CsLaSTe [R3m]; hybrid DFT (HSE06); average volume per atom: 38 Å^3/atom
arsenic dioxide [Im-3m]; DFT (LDA); average volume per atom: 11 Å^3/atom [experimental value: AsO2 (Pnma): volume = 13.63 Å³/atom (diffraction)]
BaBiBrCa [R-3m], -4.5% [1-100] uniaxial strain; DFT (r2SCAN); average volume per atom: 39 Å^3/atom
Cu2ZnGeTe4 [I-42m], -0.75% uniaxial strain along [100]; DFT (PBEsol); average volume per atom: 27 Å^3/atom
AtLuSe [Pmmn]; r2SCAN+rVV10; average volume per atom: 35 Å^3/atom
Hf5ZrC5 [Cm]; DFT (r2SCAN); average volume per atom: 14 Å^3/atom
MoIr7 [Fm-3m]; DFT (r2SCAN); average volume per atom: 14 Å^3/atom
CoNi4 [I4/m]; DFT (LDA); average volume per atom: 10 Å^3/atom